r2SCAN meta-GGA gives L21 Co₂NbGa a magnetisation of 0.45 T and a spin polarisation at Fermi level of 100 %. In the lab, it shows a saturation moment per atom of 0.4525 μB (5 K, SQUID magnetometry). r2SCAN meta-GGA gives triclinic Eu₂Cu(SO₄)₂(TeO₃)₂ in P1̄ a magnetisation of 0.52 T and a spin polarisation at Fermi level of 100 %. r2SCAN meta-GGA gives Cu2MnSn in Fm-3m a magnetisation of 0.81 T and a spin polarisation at Fermi level of -21 %. In experiments on it, the saturation moment per atom is 1.03 μB (Heusler, 0 K). r2SCAN meta-GGA gives triclinic Rb₂Cu(H₂P₂O₇)₂·2H₂O in P1̄ a magnetisation of 0.031 T. r²SCAN+U predicts that rhombohedral Co₂FeSnO₆ in R3 has a magnetisation of 0.23 T. r2SCAN meta-GGA predicts that tetragonal K₄YPu₃O₁₂ in I4/mmm has a magnetisation of 0.19 T. r²SCAN+U gives rhombohedral Na₄NiF₆ in R3̄c a magnetisation of 0.18 T. r2SCAN meta-GGA predicts that trigonal CaAlTeO₆ in P3̄1c has a magnetisation of 0.11 T and a spin polarisation at Fermi level of -100 %. r2SCAN meta-GGA predicts that orthorhombic Sr₆Ga₅ in Immm has a magnetisation of 0.034 T and a spin polarisation at Fermi level of -76 %. r2SCAN meta-GGA predicts that Ce5Ga3 in I4/mcm has a magnetisation of 0.35 T. r²SCAN+U predicts that tetragonal NbVO₄ in I4₁/a has a magnetisation of 0.38 T. r²SCAN+rVV10 predicts that orthorhombic In₂Pu₂Br₇ in Cmmm has a magnetisation of 0.35 T and a spin polarisation at Fermi level of 100 %.